Lattice constant c: calculated and measured

ZrCuSiAs (P4/nmm)
- expt.: 9.571 Å
- expt.: 9.604 Å (powder X-ray diffraction)
- calculated, DFT (PBE): 9.687 Å
- calculated, DFT (r2SCAN): 9.715 Å
- calculated, DFT (PBEsol): 9.513 Å

Sr2N (R-3m)
- expt.: 20.696 Å (anti-CdCl2 type, neutron powder diffraction)
- calculated, DFT (PBEsol): 20.67 Å
- calculated, PBE+D3(BJ): 20.47 Å
- calculated, r2SCAN+D3(BJ): 20.8 Å
- calculated, DFT (PBE): 20.93 Å
- calculated, DFT (r2SCAN): 21.05 Å

Ho3CuSiS7 (P63)
- expt.: 5.66 Å (hexagonal)
- expt.: 5.642 Å (hexagonal)
- calculated, DFT (PBEsol): 5.586 Å

Nb2AuC (P63/mmc)
- expt.: 14.062 Å (powder, X-ray diffraction)
- calculated, DFT (r2SCAN): 13.83 Å

SiO2 (P6222)
- expt.: 5.457 Å (high quartz)
- expt.: 5.446 Å (β-quartz)
- expt.: 5.45 Å (high quartz, high-temperature form)
- calculated, DFT (PBE): 5.588 Å
- calculated, DFT (PBEsol): 5.566 Å
- calculated, DFT-LDA: 5.529 Å
- calculated, DFT (r2SCAN): 5.544 Å
- calculated, hybrid DFT (HSE06): 5.542 Å

NaBaBi (P-62m)
- expt.: 5.091 Å (diffraction)
- calculated, DFT (PBEsol): 5.102 Å

YbAu2 (I4/mmm)
- expt.: 8.883 Å (diffraction)
- calculated, DFT (r2SCAN): 9.062 Å

BaMn2Sb2 (I4/mmm)
- expt.: 14.28 Å (tetragonal ThCr2Si2-type, single crystal, 6 K, single-crystal neutron diffraction)
- calculated, LAK: 14.8 Å
- calculated, DFT-LDA: 13.46 Å
- calculated, revPBE: 14.33 Å
- calculated, DFT (r2SCAN): 14.4 Å
- calculated, optB88-vdW: 14.14 Å

LiPt (P-6m2)
- expt.: 4.226 Å (diffraction)
- calculated, DFT (PBEsol): 4.194 Å
- calculated, DFT (PBE): 4.239 Å

AgIn2 (I4/mcm)
- expt.: 5.615 Å (CuAl2 type)
- expt.: 5.6 Å (γ, CuAl2 type (C16))
- expt.: 5.604 Å (tetragonal)
- calculated, DFT (PBE): 5.438 Å

scheelite-type NdAsO4
- expt.: 11.603 Å (X-ray diffraction)
- calculated, DFT (PBEsol): 11.43 Å

SrBi2O6 (P-31m)
- expt.: 5.34 Å (diffraction)
- calculated, RPBE: 5.559 Å
- calculated, DFT (PBEsol): 5.345 Å
- calculated, PBE+D3: 5.329 Å
- calculated, DFT-LDA: 5.223 Å
- calculated, hybrid DFT (HSE06): 5.393 Å

UGeO4 (I41/a)
- expt.: 11.226 Å (scheelite)
- expt.: 11.23 Å (scheelite)
- calculated, DFT (PBEsol): 10.98 Å

IrSi (P63/mmc)
- expt.: 5.126 Å (high-temperature, InNi2 type)
- calculated, DFT (r2SCAN): 5.433 Å

Ca2ZnN2 (I4/mmm)
- expt.: 12.658 Å (diffraction)
- calculated, DFT (r2SCAN): 12.56 Å
- calculated, DFT (PBEsol): 12.46 Å
- calculated, DFT (PBE): 12.59 Å

LaNi2Sn2 (I4/mmm)
- expt.: 10.19 Å (CeAl2Ga2 type)
- calculated, DFT (PBE): 10.48 Å
- calculated, DFT (PBEsol): 10.31 Å
- calculated, DFT (r2SCAN): 10.44 Å